Computed values

r2SCAN run on tetragonal Tb₂Mg intermetallic (space group I4/mmm, No. 139) finished: avg. Im ε_inter for λ from 800 to 2500 nm = 35
HSE06 with spin–orbit coupling run on monoclinic As₂Te₅ (space group C2/m, No. 12) finished: intrinsic thermopower along the third most conductive direction at 300 K = 35 μV K⁻¹, intrinsic thermopower along the third most conductive direction at 600 K = 55 μV K⁻¹, intrinsic thermopower along the third most conductive direction at 900 K = 54 μV K⁻¹
r2SCAN+rVV10 run on Imma BaAg2(011) on P63/mmc Ru(0001) finished: work per unit area to separate the interface into two free surfaces = 2.18 J m-2, minimum distance across the interface d_min = 2.69 Å, Φ(BaAg₂) − Φ(Ru) = -2.79 eV
r2SCAN run on HfSnS2Te2 (space group Imma), -1.2% biaxial strain in the (001) plane finished: lattice constant a = 7.754 Å, lattice constant b = 7.982 Å, lattice parameter c = 10.76 Å, D_calc = 6.147 g/cm^3, average nearest-neighbor distance = 2.663 Å, shortest Te–neighbor distance in the first coordination shell = 2.891 Å
r2SCAN run on orthorhombic La₂O₄ (space group Immm, No. 71), at 300 K finished: size of cubic forces relative to harmonic forces in per cent for classical thermal motion = 17, 100 × τ_4ph⁻¹/τ_total⁻¹ for heat-carrying modes = 9, Wigner coherence term as a percentage of total κ_L = 2
r2SCAN run on orthorhombic InGaN₂ (indium gallium nitride) (space group Pmc2₁, No. 26) finished: average linear coefficient of thermal expansion (CTE) at 1000 K = 6.0 ×10⁻⁶ K⁻¹, average linear coefficient of thermal expansion (CTE) at 1300 K = 6.2 ×10⁻⁶ K⁻¹
r2SCAN run on hexagonal Y₃RhPt₂Zn₃ intermetallic (space group P6̄2m, No. 189) finished: partial DOS of Y 4d states at E_F per eV and Y atom = 0.88, partial DOS of Rh 4d states at E_F per eV and Rh atom = 0.36, partial DOS of Pt 5d states at E_F per eV and Pt atom = 0.14, partial DOS of Zn 3d states at E_F per eV and Zn atom = 0.007
MS-B86bl run on Ta₂WCu intermetallic, film, in (110) orientation,, about 9 Å thick, with Pt for the outermost Cu finished: N(E) within ~0.2 eV of E_F = 0.771 states/eV per atom
HSE06 run on TaNbPd2 (space group P4mm) finished: volume = 16.4 Å³/atom
r2SCAN run on rhombohedral Ba₁₆CuGe₁₅Si₁₆ (space group R3, No. 146) finished: bulk elastic modulus = 52 GPa
r2SCAN+D3(BJ) run on monoclinic S₃SeZr₂ (space group Cm, No. 8) finished: calculated E_g = 0.00 eV
vdW-DF2 run on Fe3PtO (space group Pm-3m), spins parallel finished: magnetic moment per atom = 1.63 μ_B/atom
r2SCAN run on tetragonal BaNiSn₃ intermetallic (space group I4mm, No. 107) finished: volume = 25.6 Å³/atom
r2SCAN with spin–orbit coupling run on tetragonal V₂NiGa intermetallic (space group P4/mmm, No. 123) finished: μ_orb of V (spins ∥ c) = -0.012 μB, V orbital magnetic moment (spin quantization axis along a) = -0.011 μB
r2SCAN with spin–orbit coupling run on 4H-SnS2 (space group P63mc), electrons finished: peak τ-scaled power factor σS²/τ at 600 K under the constraint abs(S) ≥ 100 μV K⁻¹ = 28 ×10¹⁰ W/(m K² s)
r2SCAN+D3 run on monazite O₄PSm finished: formation energy = -3.31 eV per atom [experiment: formation enthalpy = -1966 kJ/mol, or -3.396 eV/atom (monazite, powder, 298.15 K, high temperature drop solution calorimetry)]